DFT results

LaAcPa2O8 (I-4m2, No. 119) by DFT-HSE06 => calculated bandgap 4.3 eV
TeO3 (Cmcm) by DFT-HSE06 => calculated bandgap 2.7 eV [expt.: TeO3 (R-3c): band gap 3.1 eV (reanalysis of a published diffuse reflectance spectrum)]
Ba3Sr (P2/m, No. 10) by DFT-r2SCAN => calculated bandgap 0.0 eV
CaMg2Bi2 (P-3m1, No. 164) by DFT-HSE06 => calculated bandgap 1.1 eV
Ba4YMg5 (P4/mmm) by DFT-r2SCAN => calculated bandgap 0.0 eV
Sr2Zn2O2SeTe (P3m1, No. 156), on the lattice of Ba2Zn2O2SeTe by WC => calculated bandgap 0.7 eV
Pb2SrS3 (P-3m1, No. 164) by DFT-PBEsol => calculated bandgap 1.0 eV
Pb2CdCl6 (P-31m, No. 162) by RS-DDH => calculated bandgap 4.9 eV
tetradymite Bi2Te2S, -2% uniaxial strain along [11-20] by DFT-HSE06 => calculated bandgap 0.8 eV [expt.: unstrained Bi2Te2S (R-3m): band gap 0.22 eV (polycrystal, from the Seebeck coefficient against temperature)]
BiAl3Te3 (R-3m) by DFT-HSE06 => calculated bandgap 1.5 eV
AuIrSe4 (P2/m, No. 10) by DFT-r2SCAN => calculated bandgap 0.3 eV
Pd9CuSn2 (P4/mmm) by DFT-PBEsol => calculated bandgap 0.0 eV
LaAgPt2Zn2 (Cccm, No. 66), on the lattice of LaAgPt2Al2 by DFT-r2SCAN => calculated bandgap 0.0 eV
θ-Al2O3 (C2/m) by DFT-HSE06 => calculated bandgap 6.6 eV [expt.: band gap 7.4 eV (θ)]
Ir2CoNi (I-4m2, No. 119) by r2SCAN+rVV10 => calculated bandgap 0.0 eV
LaPS4 (I4_1/acd, No. 142) by DFT-r2SCAN => calculated bandgap 2.9 eV
1T-SnSe2 (P-3m1, No. 164) by HSE06+D3(BJ) => calculated bandgap 1.3 eV [expt.: band gap 0.97 eV (CdI2 type, single crystal, 300 K, indirect, forbidden transitions, optical absorption edge)]
Ti2Pt2InAl (P-6m2, No. 187) by DFT-r2SCAN => calculated bandgap 0.0 eV
La2PdAgO6 (R-3, No. 148), on the lattice of La2PdCuO6 by SOGGA => calculated bandgap 0.0 eV
benitoite-type BaSi4O9 by GW (G0W0@r2SCAN) => calculated bandgap 7.7 eV
Na2SnSi2O7 (P-1, No. 2) by DFT-HSE06 => calculated bandgap 5.6 eV
Sr2FeSnO6 (Fm-3m, No. 225) by DFT-HSE06 => calculated bandgap 0.0 eV
Zn2(O2)F4 (C2/m, No. 12) by DFT-HSE06 => calculated bandgap 4.7 eV
Mn2Br3Cl (C2/m, No. 12) by DFT-HSE06 => calculated bandgap 4.1 eV